Calculated properties

With DFT (PBE), we obtain for Sc₄B₅C₁₁ [Pm] a density of 3.38 g/cc, an energy relative to competing phases of 57 meV atom⁻¹, a cohesive energy Ec of 7.05 eV atom⁻¹ and a density of states at the Fermi energy of 0.16 per eV per atom. With r2SCAN+rVV10, we obtain for MnC₃S [C2/m] an enthalpy of formation of -0.4 eV atom⁻¹. Calculations on HgSc₂S₄ [Fd3̄m] (temperature: 300) with PET-OMat, anharmonic (SCPH), on a structure that the potential relaxed and DFT didn't yield a lowest static phonon frequency in the supercell at 300 K (SCPH, machine-learned potential) of 36 cm⁻¹, a static ω of the softest cell-doubling phonon (T = 300 K, SCPH, ML potential) of 36 cm⁻¹, a lowest static optical phonon frequency at Γ, if that mode is polar (SCPH, ML potential, 300 K) of 51 cm⁻¹, a MLIP-based SCPH lattice vibrational free energy at 300 K of -14.8 meV atom⁻¹ and a lowest temperature of dynamical stability from SCPH with an MLIP of 0.0 K. Calculations on CrCl₂ [P4/mbm] with r2SCAN meta-GGA yield a net spin moment of 0.0 Bohr magnetons per atom. With PET-OMat-S+D3(BJ) (machine-learned potential), we obtain for VTaO₄ [R3̄m] (using the LuTaO₄ cell parameters) (remark: without LO-TO splitting) a highest phonon wavenumber at q = 0 (without LO–TO splitting) of 617 cm⁻¹. Calculations on CsCl-type ZnTe with r2SCAN+rVV10 yield a mean atomic volume of 22 Å^3/atom. Measurements on ZnTe (F-43m) find a volume of 28.08 Å³/atom (diffraction). Calculations on MgGeN₂ [P3m1] (biaxial ε∥ = -0.8%, (0001) plane) with PET-MAD-S 1.6 (machine-learned potential) yield a strain energy Es of 1.609 meV atom⁻¹ and a ⟨σ∥⟩ (tension positive) of -2.748 GPa. With PW91, we obtain for 2H-ZnS (initial structure: wurtzite) a total energy per atom referenced to the zinc-blende (B3) structure of 3.10 meV atom⁻¹. With DFT (PBE), we obtain for Li₂O [Fm3̄m] a longitudinal sound velocity vl (polycrystalline) of 9.211 km s⁻¹, an isotropic aggregate VS of 5.822 km s⁻¹ and an elastic Debye temperature θD of 943.7 K. Calculations on ordered Cd₀.₂₅Zn₀.₇₅O [P4̄3m] with DFT (PBEsol) yield a density of 6.058 g/cc, a mean nearest-neighbour (NN) spacing of 2.004 Å, an a of 4.674 Å and a mean Cd-site bond distance (CN = 4) of 2.166 Å. With r2SCAN meta-GGA, we obtain for K2W2O7 [P21/c] a density of 5.78 g/cc, an energy relative to competing phases of -20 meV atom⁻¹ and a cohesive energy Ec of 5.81 eV atom⁻¹. Calculations on InYAl₂N₄ [I4̄] with PET-MAD-S 1.6 (machine-learned potential) (remark: without LO-TO splitting) yield a highest phonon wavenumber at q = 0 (without LO–TO splitting) of 703 cm⁻¹. With r2SCAN+rVV10, we obtain for Tl₂SnTe₂ [P1] (nonmagnetic calculation) a density of 7.77 g/cc and a cohesive energy Ec of 2.93 eV atom⁻¹. With r2SCAN meta-GGA, we obtain for Sc3Rh2Sn3 [P63/mcm] (no spin) a density of 7.34 g/cc, a cohesive energy Ec of 4.71 eV atom⁻¹ and a density of states at the Fermi energy of 0.627 per eV per atom. Calculations on a (112̄0)-oriented NaMoO₂ surface [R3̄m] (8.5 Å thick film) with DFT (PBE) (remark: doubtful: it includes the strain energy of another functional's geometry) yield a surface energy per unit area of 0.9 J/m². Calculations on LiCoGe [P4/nmm] with r2SCAN meta-GGA yield a density of 5.25 g/cc, an energy relative to competing phases of -2 meV atom⁻¹, a cohesive energy Ec of 3.62 eV atom⁻¹ and a density of states at the Fermi energy of 0.28 per eV per atom. Calculations on PdTe [R3̄m] with phonons alone in r2SCAN, at 300 K yield an electron MFP at 300 K from r²SCAN of 6.0 nm. With r2SCAN+rVV10, we obtain for YbO [Fm3̄m] a mean atomic volume of 13 Å^3/atom. In the lab, it shows a volume of 14.35 Å³/atom (diffraction). Calculations on Li₂MgCd₂Ga [Pmma] with DFT (PBEsol) yield a calculated energy gap of 0.0 eV. With r2SCAN+rVV10, we obtain for a 2D sheet of SnGe₂S₃Se₃ [P31m] (3 monolayers) a cleaving energy of 0.3 J/m². Calculations on MoAs₂Te₂ [P3m1] with r2SCAN meta-GGA yield an enthalpy of formation of -0.2 eV atom⁻¹. Calculations on malayaite (CaSnSiO₅) with r2SCAN meta-GGA yield a density of 4.52 g/cc, an energy relative to competing phases of -3 meV atom⁻¹ and a cohesive energy Ec of 5.78 eV atom⁻¹. In the lab, it shows a density of 4.3 g/cm³ (malayaite). Calculations on ordered In₀.₈Ga₀.₂P₀.₂As₀.₈ [I4̄m2] with MACE-MPA-0 (machine-learned potential) yield a lowest zone-center optical phonon frequency (negative if imaginary) of 46.53 cm⁻¹. With DFT (PBEsol), we obtain for B1 SiC a mean atomic volume of 8 Å^3/atom. Measurements on SiC (51-layer polytype, R3m) find a volume of 10.34 Å³/atom (diffraction). Calculations on WSe2, doped with 10^20.7 cm⁻³ Nb, grown at 1100 °C with anion share 0.65 with VASP (PBEsol) yield a log₁₀(p/cm⁻³) of 20.70, an acceptor level measured from the valence-band edge of 0.0789 eV, a base-10 logarithm of the equilibrium solubility in cm⁻³ of 21.23 and a chemical potential excess over saturation of -0.383 eV. Calculations on Rb [Im-3m] (+2.4% biaxial strain in the (111) plane, other dimensions held) with r2SCAN meta-GGA yield an in-plane ρλ product of 27.34 10⁻¹⁶ Ω m², a ρλ figure of merit for c-axis transport of 27.45 10⁻¹⁶ Ω m², a strain energy Es of 2.058 meV atom⁻¹ and a ⟨σ∥⟩ (tension positive) of 0.139 GPa. With PET-MAD, Reuss's bound at 300 K, on a structure that the potential relaxed and DFT didn't, we obtain for ThIrB₂ [Pnma] a KR (300 K, MLIP) of 179.6 GPa. Calculations on ThRh₂B₂ [I4/mmm] with r2SCAN meta-GGA yield a calculated energy gap of 0.0 eV. Calculations on K₂SnO₃ [Pnma] with r2SCAN meta-GGA yield a static εr of 8. Calculations on Si₂ON₂ [Pnma] with HSE06 hybrid DFT yield a calculated Eg^dir of 6.46 eV. With r2SCAN meta-GGA, we obtain for BeTiF₆ [Fm3̄m] a density of 3.02 g/cc, an energy relative to competing phases of 81 meV atom⁻¹ and a cohesive energy Ec of 5.22 eV atom⁻¹. With r2SCAN meta-GGA, we obtain for cubic Laves phase CeNi₂ a density of 9.30 g/cc and a cohesive energy Ec of 4.74 eV atom⁻¹.